DFT results

V5Mo6Al in Cmmm, #65 / r²SCAN / avg. Bader charge (V) 0.53 e / avg. Bader charge (Mo) -0.55 e / avg. Bader charge (Al) 0.65 e
RbDy2Cl7 in Pnma, #62, 300 K / r²SCAN+rVV10 / 50% thermal conductivity accumulation frequency at 100 nm grain size 33 cm^-1 / 90% thermal conductivity accumulation frequency at 100 nm grain size 160 cm^-1
Ag3Sn2Si3P6 in I-43m, #217, V_Sn center, optimal growth conditions for forming the defect / r²SCAN with HSE06 band edges (remark: further charges may be stable) / formation energy at the VBM for charge state 0 0.57 eV / formation energy at the VBM for charge state -1 0.59 eV / formation energy at the VBM for charge state -2 0.69 eV
SrMg2N2 in P-3m1, #164, (0001) slab, top layer Mg, then N / r²SCAN / vertical relaxation of surface magnesium (negative towards the centre of the slab) 0.00 Å
Pd5Ga in C2/m, #12 / r²SCAN / unscreened Drude plasma frequency ħω_p 5.07 eV / smallest principal value of unscreened ħω_p 4.44 eV / Q_LSP (−ε′/ε″) at 633 nm 0.50 / total solar absorptance of an opaque surface 33 % / visible transmittance T_vis at a film thickness of 10 nm 25 % / hyperbolic bandwidth 0.00 eV
NbAl in P21/m, #11 / r²SCAN / V/N 16.7 Å^3/atom
MgSnO3 in Pnma, #62 / r²SCAN / V/N 11.0 Å^3/atom
Cs2LiEuBr6 in Fm-3m, #225 / r²SCAN+rVV10 / shear modulus 10.9 GPa / E 27.9 GPa / Poisson's ratio ν 0.28 / crystallographic density D_x 4.46 g cm⁻³ / incompressibility K 21.6 GPa / universal anisotropy 0.01
C9H11ClN6O2 in P21, #4 / r²SCAN+rVV10 / N 2p orbital occupancy per atom 3.1 / N 2p-band center vs. VBM (occupied states) -4.76 eV / Cl 3p orbital occupancy per atom 5.2 / Cl 3p-band center vs. VBM (occupied states) -2.47 eV
Ca6RuN5 in Cmcm, #63 / r²SCAN and HSE06 / low-frequency dielectric constant 15.0
Ag2NiVSe4 in P-42m / r²SCAN+rVV10 / B/G ratio 2.89 / longitudinal speed of sound 2.85 km/s / transverse elastic wave velocity v_t 1.39 km/s / average acoustic velocity 1.56 km/s / T_D 158 K / κ_min 0.36 W/m-K
CeIn3 in Pm-3m / r²SCAN+D3 / lattice constant a 4.665 Å; vs lab value: a = 4.69 Å (single crystal, powder X-ray diffraction)